With r²SCAN, we obtain for FeAl (space group Cm) a nearest-neighbour Fe–Fe distance of 2.43 Å and a nearest-neighbour Fe–Al distance of 2.51 Å.
With r²SCAN, we obtain for V₃Ru₅ (space group Cmmm) an elastic stiffness C44 of 173 GPa, an elastic stiffness C55 of 148 GPa and an elastic stiffness C66 of 145 GPa.
Calculations on Ca₂TaVO₆ (space group P-1) with r2SCAN+U yield an electron effective mass along a direction 13° from [1−10] of 0.64 m₀ and an electron effective mass along a direction 13° from [110] of 0.69 m₀.
Calculations on La2NiAu3Ga4 (space group P-4m2) with r²SCAN yield an electric field gradient (EFG) V_zz at lanthanum nuclei of 5.06 ×10²¹ V/m², a La quadrupolar asymmetry parameter η_Q of 0.05, a magnitude of the La quadrupole coupling constant of 25.2 MHz and a highest La NQR frequency of 5.40 MHz.
Calculations on CuRhSnS₄ (space group Imma) with r²SCAN yield a mean Cu on-site force constant of 56 N/m, a mean Rh on-site force constant of 272 N/m, a mean Sn on-site force constant of 195 N/m and a mean S on-site force constant of 164 N/m.
With PBEsol, we obtain for BaPdAs (space group P-6m2) a formation energy per atom of -0.95 eV per atom.
Calculations on C₁₂H₁₃N₃S (space group P-1) with r2SCAN+rVV10 yield a C 2p PDOS per atom integrated over occupied states of 2.8, a carbon 2p band centre (filled states only, valence band top at zero) of -5.29 eV, a H 1s PDOS per atom integrated over occupied states of 0.6, a hydrogen 1s band centre (filled states only, valence band top at zero) of -6.00 eV, a N 2p PDOS per atom integrated over occupied states of 3.0 and a nitrogen 2p band centre (filled states only, valence band top at zero) of -4.76 eV.
Calculations on C on O's site in Al4CO4 (space group Cmc21) (site 4a at 0 0.2 0.84) with r2SCAN with HSE06 band edges yield a (3+/4+) level relative to the valence band maximum of 0.47 eV, a (3+/4+) level's depth below the conduction band minimum of 4.72 eV, a (0/1+) level relative to the valence band maximum of 1.92 eV, a (0/1+) level's depth below the conduction band minimum of 3.26 eV, a (1-/0) level relative to the valence band maximum of 2.35 eV and a (1-/0) level's depth below the conduction band minimum of 2.83 eV.
Calculations on LaCuO3 (space group R-3c) with r2SCAN+U yield a mean atomic volume of 11.5 Å³/atom. Measurements on LaCuO3 (R-3c) find a volume of 11.54 Å³/atom (diffraction).
With LDA, we obtain for Sb₂OSSe (space group C2/m) an electron band mass of 0.26 m₀.
With r²SCAN, we obtain for amorphous Co75P25 (remark: a learned potential made the glass; this method failed its lab check) a vibrational thermal conductivity κ_vib (300 K) of 0.83 W/(m·K).
With AM05, we obtain for an antimony-on-copper substitution in 2H beta-CuCNS (1 in 8) (remark: doubtful: it includes the strain energy of another functional's geometry) a ΔE_sub of 2.72 eV.